- strontium chromium tin fluoride SrCrSn₂F₈ (Pmmm, no. 47): r2SCAN + SOC orbital moments (spins along a, Cr) -0.039 μB
- barium rhodium boride BaRh₃B₂ (P6/mmm, no. 191), (0001)-plane biaxial strain: -2%: hybrid DFT (HSE06) (remark: without LO-TO splitting) highest zone-center phonon frequency 581 cm-1
- strontium bismuth oxide SrBiO₃ (C2/m, no. 12): DFT (r2SCAN) electron Frohlich coupling 1.47, electron polaron binding 57 meV, electron polaron mass 0.45 m_e, hole Frohlich coupling 2.37, hole polaron binding 95 meV, hole polaron mass 1.5 m_e
- mercury cadmium selenide HgCd₃Se₄ (P4̄3m, no. 215), temperature: 300: r2SCAN+rVV10 lattice thermal conductivity along c at 300 K by the Boltzmann equation in r2SCAN 1.18 W/(m K)
- intermetallic La₈Co₂Ag₃ (C2/m, no. 12): DFT (r2SCAN) site moments (Co) 0.07 μB
- hafnium niobium nickel germanide HfNbNiGe₂ (C2/m, no. 12): DFT (r2SCAN) colour CIELAB (L*) 76, colour CIELAB (a*) -1, colour CIELAB (b*) 2, colour CIELAB (C*) 2
- (010)-oriented intermetallic CsTl surface (Fddd, no. 70), CsTl-terminated, with Cs₄Tl₄ beneath: DFT (r2SCAN) surface energy 0.29 J/m2
- Na4Ce3BiS8 (R-3m): DFT (r2SCAN) distance to the next valence band of its spin 0.00 eV, distance to the valence top of the other spin 0.04 eV
- 3C-carborundum, La interstitial migration, q=+3: RPA+ on r2SCAN's orbitals (remark: this method missed its lab check) migration barrier (in all three dimensions) 3.22 eV
- (110)-oriented CoGeNiSi surface (Pmm2, no. 25), 4.4 Å thick film: DFT (PBEsol) mean distance to the nearest neighbour 2.327 Å, distance between the film's outermost nuclei 2.656 Å, shortest distance between two atoms 2.297 Å
- HMg₂Sb (P2₁/m, no. 11): r2SCAN shifted to the HSE06 gap refractive index at 589 nm (perpendicular to the bc plane) 2.76, refractive index at 589 nm (along c) 3.28, refractive index at 589 nm (along b) 3.29
- Mo3SSe3Te2 (Cm): r2SCAN+rVV10 density of states within about 0.2 eV of the Fermi level 0.531 states/eV per atom
- erbium nickel boride Er₂Ni₃B₆ (Cmmm, no. 65): DFT (r2SCAN) resistivity times mean free path along worst axis 24.3 ×10⁻¹⁶ Ω m², spin polarisation of current 8 %
- tetragonal Ca₄Bi₂O(001)/tetragonal Mg₂NF(001) heterointerface: r2SCAN+rVV10 with HSE06 band edges valence offset (film less substrate) 2.56 eV, conduction offset (film less substrate) -0.19 eV
- cubic Rh(110) deposited on orthorhombic ZrGeTe₄(010): r2SCAN+rVV10 (remark: this method failed a lab check: work of separation) work of separation 1.92 J/m²
- Al₅As₂P₂Sb (C2, no. 5): DFT (PBEsol) bulk modulus 73 GPa
- V2NbIr3 (P4/mmm): vdW-DF-C09 formation energy -0.53 eV/atom
- rubidium silver chloride Rb₂AgCl (Cmcm, no. 63): DFT (r2SCAN) volume 38.7 Å³/atom
- 2H-tungsten(IV) selenide, uniaxial strain ε = +0.5% along [112̄0]: PBEsol on HSE06 bands + SOC hole mobility at 300 K (mean over directions) 473.9 cm²/(V s), hole mobility at 300 K (along the stress) 558.7 cm²/(V s), hole mobility at 300 K (across the stress, on average) 431.5 cm²/(V s); vs lab value: unstrained WSe2 (P63/mmc): hole mobility = 80 cm²/(V s)
- Sr5Ca3Si4 (Pm), electrons: HSE06 + SOC highest power factor over relaxation time (with a coefficient of at least 100 microvolt per K, 300 K) 3.0 ×10¹⁰ W/(m K² s), highest power factor over relaxation time (with a coefficient of at least 100 microvolt per K, 600 K) 9.5 ×10¹⁰ W/(m K² s), highest power factor over relaxation time (with a coefficient of at least 100 microvolt per K, 900 K) 30 ×10¹⁰ W/(m K² s)
- sodium copper zirconium selenide NaCuZrSe₃ (Pnma, no. 62): hybrid DFT (HSE06) theoretical band gap 1.04 eV; vs lab value: optical gap = 1.0 eV (at an unstated temperature, by diffuse reflectance, on a powder)
- V3S2 (I4/mmm): rVV10 lowest optical phonon at the zone centre (negative if imaginary) 80.62 cm⁻¹
- intermetallic Y₃Mg₄Cu₂ (C2/m, no. 12): DFT (r2SCAN) resistivity times mean free path along worst axis 25.2 ×10⁻¹⁶ Ω m²
- rubidium potassium silver fluoride Rb₂KAgF₆ (I4/m, no. 87): DFT (r2SCAN) mean Bader basin volume (Rb) 27.1 Å³, mean Bader basin volume (K) 17.9 Å³, mean Bader basin volume (Ag) 12.3 Å³, mean Bader basin volume (F) 16.6 Å³